BaPr2In2O7 in P42/mnm was studied in HSE06 hybrid DFT (remark: 4f levels left out), where its calculated bandgap equals 4.0 eV. S in place of Ge or Si at the interface of NiSi0.5Ge0.5(010) on Si0.5Ge0.5(001) (0.81×10¹⁴ per cm²) was studied in r2SCAN meta-GGA (remark: an idealized interface; this method failed its lab check), where its bulk-to-interface segregation energy ΔE_seg (Si₀.₅Ge₀.₅ bulk reference) equals -1.72 eV, its bulk-to-interface segregation energy ΔE_seg (NiSi₀.₅Ge₀.₅ bulk reference) equals -0.71 eV and its n-SBH shift relative to the undoped interface equals -0.01 eV. Within r2SCAN meta-GGA, V₇C₃ in Pnma is found to have a mean Bader atomic volume of vanadium of 10.0 Å^3 and a mean Bader atomic volume of carbon of 10.9 Å^3. Ga on P's site in zinc-blende GaP in F-43m was studied in r2SCAN with HSE06 band edges, where its unpaired electron number in the q = +2 state equals 0.00, its unpaired electron number in the q = +1 state equals 1, its unpaired electron number in the q = 0 state equals 0.00, its unpaired electron number in the q = -1 state equals 1 and its unpaired electron number in the q = -2 state equals 0.00. Experimentally, Li (Im-3m) has a volume of 21.61 Å³/atom (293 K, diffraction). Within RPBE, Li in Im-3m is found to have a V/N of 21 Å³/atom. Sr₂H₄SeS₃ in Cm (-3% uniaxial strain along [001], other dimensions held) was studied in rVV10, where its frequency of the lowest Γ-point optical mode (negative values denote imaginary frequencies) equals 14.50 cm-1. ScWB4 in Cmmm was studied in r2SCAN meta-GGA, where its magnetic moment per atom equals 0.0 Bohr magnetons per atom. La₂MgAl₃ in R3̄m was studied in r2SCAN meta-GGA, where its real part of the dielectric function at 633 nm equals -2.4 and its imaginary relative permittivity (2nk) at 633 nm equals 28.